DFT results

## B3 AlP, structure from r2SCAN relaxation
r2SCAN with independent particles and HSE06's gap, where absorption reaches 1 per μm results
remark: by direct transitions alone, 1.92 eV above the indirect gap
calculated optical bandgap: 4.21 eV
experimental value: band gap = 2.5 eV

## jeppeite (K2Ti6O13), structure from r2SCAN relaxation
r2SCAN with independent particles and HSE06's gap, where absorption reaches 1 per μm results
remark: by direct transitions alone, 0.07 eV above the indirect gap
calculated optical bandgap: 4.56 eV
experimental value: band gap = 3.5 eV (powder)

## Hg3AsS4Br [P63mc], on the r2SCAN structure
G0W0 and the Wannier-Mott model, for the lowest exciton, which may be dark or indirect results
remark: estimated for the indirect exciton, with the direct one at 2.81 eV, and with the binding by the Wannier–Mott model
calculated optical bandgap: 2.55 eV
experimental value: band gap = 2.43 eV (optical absorption)

## K2ZnSn2Se6 [No. 130], structure relaxed with r2SCAN+rVV10
r2SCAN+rVV10 with independent particles and HSE06's gap, where absorption reaches 1 per μm results
remark: by direct transitions alone, 0.21 eV above the indirect gap
calculated optical bandgap: 2.70 eV
experimental value: K2ZnSn2Se6 (tetragonal): band gap = 1.71 eV